| Compound | Symmetry | Case | Functional | Average volume per atom [Å^3/atom] | observed |
|---|---|---|---|---|---|
| Cs3RbOs2O8 | P-3m1 | - | r2SCAN | 22.4 | - |
| CaRhSb (calcium rhodium antimonide) | #62 | - | r2SCAN | 21.7 | - |
| Sr2Au3Zn5 intermetallic | #115 | - | r2SCAN | 21.0 | - |
| WMo2Cr intermetallic | #99 | - | PBEsol | 14.4 | - |
| Hf2ScN (hafnium scandium nitride) | #194 | biaxially strained by -1.5% in the (10-10) plane | PBEsol | 16.8 | - |
| alpha-ZrCr2 | - | - | PBEsol | 14.6 | volume 15.65 Å³/atom (diffraction) |
| Pd6PtAu5 intermetallic | #65 | - | r2SCAN | 16.0 | - |
| Cs2CoFeSe4 (cesium cobalt iron selenide) | #70 | - | r²SCAN+rVV10 | 31.4 | - |